compound; space group; case; theory; remark; result; measured
YNiSb(110) (F-43m)/RbAgO(101) (I4/mmm) stack; -; -; r2SCAN+rVV10 with HSE06 band edges; -; "valence offset (film less substrate) 2.59 eV; conduction offset (film less substrate) 0.107 eV"; -
orthorhombic La2Pt3; Immm; -; r²SCAN; -; "permittivity at 633 nm (ε1) 2.5; permittivity at 633 nm (ε2) 15"; -
trigonal CaMgCu2Ga2; P-3m1; -; r²SCAN; -; "quadrupole coupling size (Mg) 3.59 MHz; highest NQR line (Mg) 1.08 MHz; field gradient Vzz (Cu) 1.75 ×10²¹ V/m²; field gradient's asymmetry (Cu) 0.00; quadrupole coupling size (Cu) 9.32 MHz; highest NQR line (Cu) 4.66 MHz"; -
GaB5N3P3; Cm; -; HSE06; doubtful: it includes the strain energy of another functional's geometry; formation energy -0.21 eV per atom; -
cubic Bi12SnO20; I23; point defect Ga_{Sn}; the study of a defect (r2SCAN, along one configuration coordinate); -; "width of the defect's emission band at half its height, at 300 K 0.53 eV; defect's Huang-Rhys factor 15.2"; -
Cs2HOCl; -; (010)-oriented film, around 9 Å in thickness, indices relative to the ordered structure's axes; PBEsol; -; electron affinity 1.31 eV; -
monoclinic Sc4SbTe4; C2/m; partner: MgO(001), face: (3 1 -2); r2SCAN+rVV10; -; "work of adhesion to MgO(001) by r2SCAN+rVV10 0.51 J/m²; wetting ratio with MgO(001) by r2SCAN+rVV10 0.46; energy of the interface with MgO(001) by r2SCAN+rVV10 1.31 J/m²"; -
rhombohedral TaIrPtAl; R3m; fixed TaIrCoAl cell; PBEsol; -; "mean distance to the nearest neighbour 2.630 Å; mean distance from the Pt site to its 8 nearest neighbours 2.633 Å"; -
monoclinic MgAl2Se2S2; P2; -; r²SCAN; -; formation energy -1.27 eV per atom; -
zinc-blende InP; F-43m; vacancy of In next to a vacancy of P; r²SCAN; v_In can rearrange into a lower defect; "binding energy (positive if they attract) (v_In(-1) + v_P(+1) → v_In–v_P(0)) 2.10 eV; binding energy (positive if they attract) (v_In(-3) + v_P(+1) → v_In–v_P(-2)) 1.98 eV"; -
rhombohedral Pb3Ta2O8; R-3m; -; HSE06; -; calculated smallest direct gap 4.317 eV; -
AgThNb2O3N3; R3; -; HSE06; -; volume 12.9 Å³ per atom; -
orthorhombic CuNi2S3; Fdd2; -; r²SCAN; -; calculated band gap 0.00 eV; -
β-brass (CuZn); Pm-3m; +0.75% biaxial strain parallel to (111); WC; -; volume 12.5 Å³ per atom; unstrained CuZn (Pm-3m): volume = 12.77 Å³/atom (diffraction)
triclinic La10Tc2Br15; P-1; -; r2SCAN+rVV10; -; "electrons per atom (filled shells, La 5d) 1.9; band centre from the valence band top (filled shells, La 5d) -3.07 eV; electrons per atom (filled shells, La 4f) 0.2; band centre from the valence band top (filled shells, La 4f) -2.53 eV; electrons per atom (filled shells, Tc 4d) 6.2; band centre from the valence band top (filled shells, Tc 4d) -2.04 eV"; -
orthorhombic SrCu2Ga; Pmmn; -; r²SCAN; -; states at the Fermi level 0.46 per eV per atom; -